Computed values

With DFT-PBEsol, we obtain for trigonal ordered Sr0.5Ca0.5AuP in P-3m1, #164 a formation enthalpy of -0.94 eV atom⁻¹.
With optB88-vdW, we obtain for FeRh2Al3 in P4/mmm (remark: doubtful: the average over energy may be far from the value at the Fermi level itself, and can even change the other way) a DOS within ~0.2 eV of EF of 0.511 states/eV per atom.
With DFT-r2SCAN, we obtain for CaY2Au4Zn in R-3m a Ca 3d PDOS at EF (states/eV/Ca atom) of 0.35, an Y 4d PDOS at EF (states/eV/Y atom) of 0.82, an Au 5d PDOS at EF (states/eV/Au atom) of 0.062 and a Zn 3d PDOS at EF (states/eV/Zn atom) of 0.005.
With DFT-HSE06, we obtain for trigonal Cr3SrK4O12 in P-3, #147 a calculated smallest valence-to-conduction band separation at the same k-point of 4.59 eV, a volumetric mass density of 2.72 g cm⁻³ and a decomposition energy ΔEd (compound minus competing phases) of 0 meV per atom.
Calculations on orthorhombic Pt6YCa5 in Cmmm, #65 with DFT-r2SCAN yield a spectral reflectance R(λ) at 450 nm of 57 %, a spectral reflectance R(λ) at 550 nm of 70 %, a spectral reflectance R(λ) at 633 nm of 76 % and a spectral reflectance R(λ) at 650 nm of 77 %.
With DFT-r2SCAN, we obtain for hexagonal RhLa2Sr in P63/mmc, #194 an imaginary part of the interband dielectric function at 0.5 eV of 52, an imaginary part of the interband dielectric function at 0.75 eV of 38, an imaginary part of the interband dielectric function at 1 eV of 26, an imaginary part of the interband dielectric function at 1.25 eV of 23, an imaginary part of the interband dielectric function at 1.5 eV of 19 and an imaginary part of the interband dielectric function at 2 eV of 11.
With DFT-r2SCAN, we obtain for hexagonal GaAu3Cu3 in P63/m, #176 an imaginary part of the interband dielectric function at 0.5 eV of 159, an imaginary part of the interband dielectric function at 0.75 eV of 66, an imaginary part of the interband dielectric function at 1 eV of 39, an imaginary part of the interband dielectric function at 1.25 eV of 22, an imaginary part of the interband dielectric function at 1.5 eV of 13 and an imaginary part of the interband dielectric function at 2 eV of 7.3.
Calculations on monoclinic PuAg2CaCl8 in P2/m, #10 with r2SCAN+rVV10 shifted to the HSE06 gap yield a n (λ = 589 nm, E at 41° to c) of 1.10, an index of refraction for b-polarized light (589 nm) of 1.94 and a real part of the refractive index at 589 nm with the electric field 38° off the a axis of 2.58.
Calculations on orthorhombic Ga2CoIO8 in Cmmm, #65 with DFT-r2SCAN yield a hole mass along the a-axis of 1.8 m0 and a b-axis hole effective mass of 5.0 m0.
With DFT-r2SCAN, we obtain for Ca10(PO4)6S in P-3 (at 300 K) a lattice thermal conductivity κL of 1.3 W m⁻¹ K⁻¹, a κL (isotopically pure) of 1.3 W m⁻¹ K⁻¹, a lattice thermal conductivity at a crystallite size of 100 nm of 1.3 W m⁻¹ K⁻¹, a lattice heat diffusivity of 0.60 mm²/s, an isochoric volumetric heat capacity of 2.25 MJ/(m³ K) and a heat-capacity-weighted anharmonic linewidth (% of frequency) of 4.5.
With DFT-r2SCAN, we obtain for hexagonal Co7La2 in P63/mmc, #194 a net spin moment of 1.08 Bohr magnetons per atom. In experiments on it, the saturation moment per atom is 0.733 μB.
Calculations on Pb3(B3O7)(NO3) in Pnma with B3LYP yield a lattice parameter a of 10.698 Å, a b of 8.177 Å and a c lattice constant of 11.406 Å. In experiments on Pb3(B3O7)(NO3) (Pnma), a = 10.348, b = 7.891, c = 11.212 Å (293 K, diffraction, on the paper's own axes).